First-principles data

Y2CoCrO6 (P21/c) | DFT-HSE06 | sizes of the largest moments within atomic spheres (Cr) 2.41 μB
barium zinc copper oxide (Ba4ZnCuO6) (C2/m) | AM05 (remark: doubtful: it includes the strain energy of another functional's geometry) | formation energy -2.12 eV/atom
cobalt chromium oxide (CoCrO3) (R-3) | r2SCAN+U | distance to the next valence band of its spin 0.27 eV
antifluorite Na2Se (Fm-3m) | DFT-HSE06 | theoretical least direct gap 2.95 eV
calcium gallium sulfide (CaGa2S4) (Fddd), nickel replacing gallium, site 32h at 0.12 0.26 0.75 | DFT-HSE06 | transition level above valence band (+1/0) 0.21 eV | transition level below conduction band (+1/0) 3.74 eV | transition level above valence band (0/-1) 0.89 eV | transition level below conduction band (0/-1) 3.06 eV | transition level above valence band (-1/-2) 3.36 eV | transition level below conduction band (-1/-2) 0.59 eV
lutetium osmium hydride (LuOsH5) (Cmcm), 189Os Mössbauer spectrum | DFT-r2SCAN | isomer shift against a source of ¹⁸⁹Ir (Os) 0.50 mm/s
monoclinic HfO2, sulfur–oxygen defect pair (S(O)–O(i)) | DFT-HSE06 (remark: shallow levels aren't counted) | lowest stable charge -2 e
orthorhombic BaCu2Se2, +1.5% biaxial strain in the (001) plane | DFT (LDA) | volume 20.6 Å³/atom [experiment: unstrained BaCu2Se2 (Pnma): volume = 21.78 Å³/atom (diffraction)]
Cu5S2Cl3 (P3m1) | DFT-r2SCAN | bulk modulus 33 GPa
CdVO3Cl (Pnma) | DFT-r2SCAN | mean Bader basin volume (Cd) 15.1 Å³ | mean Bader basin volume (V) 7.2 Å³ | mean Bader basin volume (O) 15.5 Å³ | mean Bader basin volume (Cl) 29.5 Å³
Ti-Ru compound Ti3Ru (Pm-3n) | DFT (LDA) | density of states within about 0.2 eV of the Fermi level 1.381 states/eV per atom
TaOI2 (C2/m) | DFT-HSE06 | electronic permittivity 6.09 | refractive index 2.47 | birefringence 0.528 | reflectance below the gap 0.179 | electronic polarisability 16.1 Å³ per formula unit
bismuth scandium fluoride (BiSc2F3) (Cmcm) | r2SCAN+rVV10 | volume 19.1 Å³/atom
rubidium silver chloride (RbAg2Cl3) (Immm) | r2SCAN+rVV10 | energy above hull 14 meV/atom | cohesive energy 3.05 eV/atom | density 4.38 g/cm³
Sn-Bi compound Sn4Bi3 (R-3m), 119Sn Mössbauer spectrum | r2SCAN+rVV10 | mean isomer shift against CaSnO3 or SnO2 2.65 mm/s
W-Ru compound WRu5 (P-62m) | DFT-r2SCAN | density 13.75 g/cm³ | energy above competing phases 20 meV/atom | cohesive energy 6.60 eV/atom | states at Fermi level 0.73 per eV per atom
double perovskite Sr2YBiO6 | DFT-HSE06 | theoretical band gap 3.82 eV
tetragonal HfO2(001)/tetragonal MgSiAs2(001) interface | r2SCAN+rVV10 | work of separation 1.53 J/m² | shortest distance across 1.67 Å | interface dipole -0.696 eV
2H-TaSe2 (P63/mmc), +2.25% shear strain between [1-100] and [0001] | HSE06+D3(BJ) | lowest optical phonon at the zone centre (negative if imaginary) 21.52 cm⁻¹
C14H11KO4 (C2/c) | r2SCAN+rVV10 | nearest neighbours (H–C) 1.08 Å | nearest neighbours (H–O) 1.21 Å | nearest neighbours (C–O) 1.24 Å | nearest neighbours (C–C) 1.39 Å | nearest neighbours (K–O) 2.66 Å
silver tantalum oxide (Ag2Ta4O11) (R-3c), holes | r2SCAN + SOC (remark: The holes are so heavy that they may hop rather than move in bands, which the calculation assumes) | Seebeck coefficient at 900 K (doping 1e+18 per cm³) 848 μV/K | Seebeck coefficient at 900 K (doping 1e+19 per cm³) 649 μV/K | Seebeck coefficient at 900 K (doping 1e+20 per cm³) 451 μV/K | Seebeck coefficient at 900 K (doping 1e+21 per cm³) 254 μV/K
cesium chromium chloride (CsCr2Cl6) (P-31m) | r2SCAN+U+rVV10 | theoretical band gap 0.16 eV
palladium boride (Pd5B2) (C2/c) | DFT-r2SCAN (remark: without LO-TO splitting) | highest zone-center phonon 541 cm-1
Ba2GeO4 (P21/c) | DFT-r2SCAN | mean Bader charge (Ba) 1.61 e | mean Bader charge (Ge) 2.37 e | mean Bader charge (O) -1.39 e
rhodium phosphide (RhP2) (Pnnm) | DFT-r2SCAN | field gradient Vzz (Rh) 9.95 ×10²¹ V/m² | field gradient's asymmetry (Rh) 0.61 | field gradient Vzz (P) -5.29 ×10²¹ V/m² | field gradient's asymmetry (P) 0.42
HgAuO2 (P-1) | DFT-r2SCAN | electron effective mass 0.52 m_e
Ba2YInSe5 (Cmc21), at 600 K | r2SCAN+rVV10 | frequency below which heat is carried in 100 nm grains (50%) 42 cm-1 | frequency below which heat is carried in 100 nm grains (90%) 98 cm-1
lanthanum copper germanide (La2CuGe) (P21/m) | DFT-r2SCAN | log moment slope with log volume 1.85 | hydrostatic bulk modulus 53.5 GPa
YCu3Co4O12 (Im-3) | r2SCAN+U | energy above hull 36 meV/atom | density 6.58 g/cm³
Sr2Mo2NO5 (P4/mmm) | r2SCAN+rVV10 | formation energy -2.47 eV/atom
lead zirconium titanium oxide (Pb4Zr3TiO12) (Cm) | DFT-r2SCAN | bulk over shear modulus 2.56 | longitudinal sound speed 4.92 km/s | transverse sound speed 2.49 km/s | mean sound speed 2.79 km/s | Debye temperature 343 K | minimum lattice thermal conductivity 0.94 W/(m K)
Zr-Rh compound Zr8Rh (I4/mmm) | DFT-r2SCAN | nearest neighbours (Zr–Rh) 2.90 Å | nearest neighbours (Zr–Zr) 3.05 Å